Computed values

At the r2SCAN level, Nb$_{2}$SrBa$_{3}$O$_{9}$ (P$\bar{3}$m1) (+3% uniaxial strain along [11-20]) (remark: without LO-TO splitting) shows a maximum zone-center phonon frequency (no LO-TO splitting) of 825 cm⁻¹.
At the r2SCAN level, Al5C3N (P63mc) (-1% uniaxial strain along [11-20]) (remark: without LO-TO splitting) shows a maximum zone-center phonon frequency (no LO-TO splitting) of 894 cm⁻¹. Experimentally, unstrained Al5C3N (P63mc) has a highest zone-centre phonon of 855 cm⁻¹ (powder, Raman backscattering).
At the rev-vdW-DF2 level, Sb$_{2}$S$_{2}$Se (R$\bar{3}$m) (remark: without LO-TO splitting) shows a maximum zone-center phonon frequency (no LO-TO splitting) of 270 cm⁻¹.
At the r2SCAN level, GaAgCl$_{3}$Br (P1) (remark: without LO-TO splitting) shows a maximum zone-center phonon frequency (no LO-TO splitting) of 360 cm⁻¹.